DFT results

At the r²SCAN+rVV10 level, MnBrCl [Pmm2] shows a volumetric mass density of 3.40 g/cm^3 and an atomisation energy per atom of 3.45 eV per atom.

According to DFT-r2SCAN, Mo (-1.6% biaxial strain in the (001) plane) has a density of electronic states g(E) within roughly 0.2 eV on either side of the Fermi level of 0.569 states/eV per atom, a mean magnitude of the group velocity on the Fermi surface of 8.422 10⁵ m/s, a polarization-averaged intraband plasma energy of 8.892 eV, an ω$_{p}$ (basal plane) of 8.915 eV, a bare c-axis plasma frequency ω$_{p}$,c of 8.847 eV and a ⟨ρλ⟩ (orientational average) of 6.031 10⁻¹⁶ Ω m². Measurements on Mo (Im-3m) find a product of resistivity and mean free path of 6.2 10⁻¹⁶ Ω m² (film, 295 K, by Fuchs' model, Fuchs-Sondheimer fit of resistivity against thickness). Measurements on unstrained Mo (Im-3m) find a plasma energy of 7.2 eV (295 K, Drude fit), a plasma energy of 5.78 eV (from infrared Drude fit, optical) and a plasma energy of 7.5 eV.

According to CHGNet 0.3.0 (machine-learned potential), B2 LuAu [Pm$\bar{3}$m] (+3% biaxial strain in the (001) plane, other dimensions held) has a lowest zone-center optical phonon frequency (negative if imaginary) of 22.47 cm^-1.

According to DFT-r2SCAN, PbTa$_{2}$O$_{6}$ [P4/mmm] has a volumetric mass density of 8.86 g/cm^3, an E$_{compound}$ − E$_{competing}$ phases of 35 meV per atom and an atomisation energy per atom of 6.71 eV per atom.